First-principles data

Sn3Ge2SiN8 (space group R3m), at 6 GPa by optPBE-vdW -> volume 11.3 Å^3/atom
Pb₃BiV₃O₁₂ (space group #9) by PBEsol -> volume 16.3 Å^3/atom
RuCu (space group #187) by PBEsol -> volume 12.6 Å^3/atom
NbF₅ (space group #12) by vdW-DF2 -> volume 14.8 Å^3/atom [experiment: volume 14.72 Å³/atom (diffraction)]
TiPtGe (space group P4/nmm) by PET-OMAD-S (machine-learned potential) -> volume 18.2 Å^3/atom
TlInGa2F8 (space group P-3m1) by r2SCAN -> volume 22.2 Å^3/atom
WPd₃Pt₄ (space group #139) by r2SCAN -> volume 15.2 Å^3/atom
AlBN₂ (space group #6), +2% [100] uniaxial strain by LDA -> volume 9.2 Å^3/atom